tetragonal Ba2CaWO6 (barium calcium tungsten oxide) (space group I4/m) was studied in HSE06, where its computed minimum direct band gap equals 4.38 eV and its computed band gap with SOC equals 4.35 eV. In experiments on it, the band gap is 3.6 eV (powder, diffuse reflectance).

tetragonal ordered Mg0.5Hg0.5Te (space group I-42d) was studied in HSE06, where its computed minimum direct band gap equals 1.63 eV and its computed band gap with SOC equals 1.35 eV.

Within HSE06, rhombohedral LaBiAl2O6 (space group R3) is found to have a computed minimum direct band gap of 4.82 eV, a computed band gap with SOC of 4.09 eV, a crystal density of 7.59 g/cm³ and an E_hull (compound itself excluded from the hull) of 45 meV atom⁻¹.

Within HSE06, orthorhombic RbCuPaSe3 (space group Cmcm) is found to have a computed minimum direct band gap of 2.14 eV.

Within HSE06, tetragonal LiCeOS (space group P4/nmm) is found to have a computed minimum direct band gap of 2.90 eV.

Within GW (G₀W₀@r²SCAN), cubic CaPd3Ti4O12 (space group Im-3) is found to have a computed minimum direct band gap of 1.83 eV, a Z_VBM of 0.69, a quasiparticle residue at the bottom of the conduction band of 0.71, a computed band gap with SOC of 1.82 eV and a computed smallest same-k valence-to-conduction gap with SOC of 1.82 eV.

Within HSE06, trigonal ordered RbYTe1.5S0.5 (space group P3m1) is found to have a computed minimum direct band gap of 2.70 eV, a computed band gap with SOC of 1.52 eV and a computed smallest same-k valence-to-conduction gap with SOC of 2.38 eV.

Sr2CmSbO6 (space group P21/c) was studied in r2SCAN, where its computed minimum direct band gap equals 3.21 eV.